Simulation summary

formula & space group & system & theory & result & observed \\
\hline
trigonal Ba2PtBi6 & P-3m1, No. 164 & - & r2SCAN+rVV10 & width of hyperbolic range 0.00 eV; mean interband ε2 from 800 to 2500 nm 47 & - \\
cubic Ti3Cu3O & Fd-3m, No. 227 & Fe_{Cu} (6-fold site), site fraction 1/12 & DFT-r2SCAN & density of states within about 0.4 eV of the Fermi level 0.751 states/eV per atom; spin polarisation near the Fermi level 6.77 %; net spin moment of the cell 2.877 μB; largest spin moment on one atom 2.934 μB & - \\
orthorhombic Cd2ZnTe2Se & Cmc2_1, No. 36 & V_{Se}, growth conditions giving the lowest defect formation energy & r2SCAN+rVV10 with HSE06 band edges & formation energy with Fermi level at valence band top (charge +2) 0.31 eV; formation energy with Fermi level at valence band top (charge +1) 1.22 eV; formation energy with Fermi level at valence band top (charge 0) 1.34 eV; formation energy with Fermi level at valence band top (charge -1) 3.23 eV; formation energy with Fermi level at valence band top (charge -2) 4.85 eV & - \\
hexagonal NiAs(10-11) on hexagonal Mg(10-10), lattice match 2 & - & - & r2SCAN+rVV10 & work of separation 1.73 J/m²; shortest distance across 2.46 Å; contact potential 1.48 eV & - \\
majindeite (Mg2Mo3O8) & - & - & r2SCANh & volume 10.8 Å³ per atom & volume = 10.93 Å³/atom (293 K, diffraction) \\
Pb2YSbO6 & C2/m & - & r2SCAN shifted to the HSE06 gap+SOC & refractive index at long wavelengths 2.29; electronic permittivity 5.25; refractive index at 589 nm 2.39; birefringence at long wavelengths 0.015; birefringence at 589 nm 0.019; Abbe number 17 & - \\
orthorhombic CsHoZnTe3 & Cmcm, No. 63 & - & r2SCAN+rVV10 & electron density of states mass 1.2 m_e; effective density of conduction states at 300 K 3.4e+19 per cm³; distance to the next conduction band 0.24 eV; hole mass 0.44 m_e; hole density of states mass 0.74 m_e; effective density of valence states at 300 K 1.6e+19 per cm³ & - \\
monoclinic Ba2Au2In3 & C2/m, No. 12 & - & DFT-r2SCAN & shear modulus 16.4 GPa; Young's modulus 43.9 GPa; Poisson ratio 0.34; density 8.30 g/cm³; hydrostatic bulk modulus 43.8 GPa; universal anisotropy index 0.32 & - \\